Simulation summary

VSBr (P21/m) / r2SCAN+rVV10 / field gradient Vzz (V): 3.52 ×10²¹ V/m² / field gradient's asymmetry (V): 0.41 / quadrupole coupling size (V): 4.42 MHz / highest NQR line (V): 0.931 MHz / field gradient Vzz (S): -3.32 ×10²¹ V/m² / field gradient's asymmetry (S): 0.19
Ba2InSbTe5 (Pnma, No. 62) / HSE06 / calculated band gap: 1.23 eV
Mg2Ge3O8 (C2/m, No. 12) / a hybrid's calculation of manganese's light (HSE06 ΔSCF on r2SCAN+U's structure, scaled to measurement) / energy of Mn²⁺'s emission: 1.78 eV
AcUZrS6 (P-31c, No. 163) / r2SCAN+rVV10 shifted to the HSE06 gap / calculated onset above band gap: 0.54 eV / onset of direct absorption at 10 per μm: 3.43 eV / direct absorption at 589 nm: 0.00 per μm / efficiency of an ideal solar cell 0.5 μm thick by direct absorption: 4.6 %
Ca2Pt3Al4Si (P-4m2) / r²SCAN / wavelength (dip in reflectance): 670 nm / reflectance (dip in reflectance): 59 %
Re3Fe13 (Amm2, No. 38) / r²SCAN / largest atomic moment: 2.77 μB / magnetisation: 1.90 T / size of the spin polarisation at Fermi level: 32 % / lead of parallel spins over the best other order: 67 meV per magnetic atom
PtCuIn4 (P4/mmm, No. 123), (001)-oriented surface, terminated by a half layer of Cu over 2 In / r²SCAN / surface energy: 1.02 J/m2
Mn5Si (Cmmm) / r²SCAN / shear modulus: 67.1 GPa / Young's modulus: 162 GPa / Poisson ratio: 0.21 / density: 6.35 g/cm³ / hydrostatic bulk modulus: 91.3 GPa / universal anisotropy index: 1.4